Computed values

* Pb4Cd2Se5Te (space group P-3m1): r2SCAN+SOC volume 28.0 Å^3/atom
* Zr3Bi2Sn (space group Cmcm): HSEsol volume 24.0 Å^3/atom
* FeGa2N3 (space group Pmn21): r2SCAN meta-GGA volume 11.3 Å^3/atom
* Cr2Mn3Al (space group P4/mmm), +1.5% (001) biaxial strain: r2SCAN meta-GGA volume 11.4 Å^3/atom
* D022 TaPd3, +1.2% axial strain in the [100] direction: EAM (force field) volume 15.7 Å^3/atom; vs experiment: unstrained TaPd3 (I4/mmm): volume 15.01 Å³/atom (diffraction)
* Ni2Rh5 (space group I4/mmm): r2SCAN meta-GGA volume 12.9 Å^3/atom
* BaSrAu2As2 (space group Pmma): r2SCAN+rVV10 volume 25.7 Å^3/atom
* WMoIrRh (space group Pmmm): r2SCAN meta-GGA volume 14.7 Å^3/atom
* La4GeTeS2 (space group P2/m): r2SCAN+rVV10 volume 28.7 Å^3/atom
* Ga5AlSb4As2 (space group P3m1): HSE06 hybrid DFT volume 27.4 Å^3/atom
* MnScN2 (space group P21/c): r2SCAN meta-GGA volume 10.5 Å^3/atom
* In3AlAs3Sb (space group Pmm2), at 0.5 GPa: DFT-LDA volume 27.3 Å^3/atom
* Ca2Ag7 (space group Cmcm): r2SCAN meta-GGA volume 20.5 Å^3/atom
* YZrZnCd (space group I4/mmm): HSE12s volume 22.4 Å^3/atom
* TiCu2 (space group Cmcm), +1.5% uniaxial strain along [001]: SevenNet-0 (machine-learned potential) volume 13.4 Å^3/atom
* silver cyanide (space group P6mm): r2SCAN+D3(BJ) volume 16.7 Å^3/atom